Simulation summary

Compound & Space group & Case & Functional & Computed E$_{g}$ [eV] & experiment \\
\hline
monoclinic Ti$_{3}$O$_{3}$N$_{2}$ & Cm & - & HSE06 & 2.84 & - \\
orthorhombic Co$_{2}$NiSiO$_{4}$ & Fmm2 & - & HSE06 & 0.30 & - \\
LiURuO6 & P-31c & - & r²SCAN & 1.03 & - \\
tetragonal Na$_{2}$HgSiS$_{4}$ & I$\bar{4}$2m & -4.5% uniaxial strain along [110], other dimensions held & HISS & 2.95 & - \\
tetragonal MoFe$_{3}$Si$_{2}$ & P4/mmm & - & HSE06 & 0.00 & - \\
hexagonal YFe$_{2}$N$_{6}$ & P6/mmm & - & PBEsol & 0.00 & - \\
monoclinic ordered Zr$_{0.5}$Ti$_{0.5}$O$_{2}$ & C2 & -1.5% biaxial strain in the (001) plane & GW (G0W0 from PBE) & 4.17 & unstrained Zr0.5Ti0.5O2 (alloy, Pbcn): band gap 3.65 eV (diffuse reflectance at room temperature) \\
Ba2ZnWO6 & Fm-3m & - & HSE06 & 4.59 & - \\
trigonal ZrVAt$_{6}$ & P$\bar{3}$1m & - & HSE06 & 1.90 & - \\
InB3N2As2 & P-6m2 & - & HSE06 & 0.00 & - \\
BaSrIn & - & (110) slab, about 14 Å thick & HSE06 & 0.00 & - \\
tetragonal Cu$_{2}$Al & I4/mmm & - & r²SCAN & 0.00 & - \\
Ti4GaB2S & P-6m2 & - & TM & 0.00 & - \\
Hf8O15F2 & C2/c & - & HSE06 & 5.82 & - \\
monoclinic Sn$_{3}$WO$_{6}$ & C2/c & - & HSE06 & 2.66 & - \\
tetragonal GaAl$_{2}$BN$_{4}$ & I$\bar{4}$ & at 6 GPa & HSE06 & 4.38 & - \\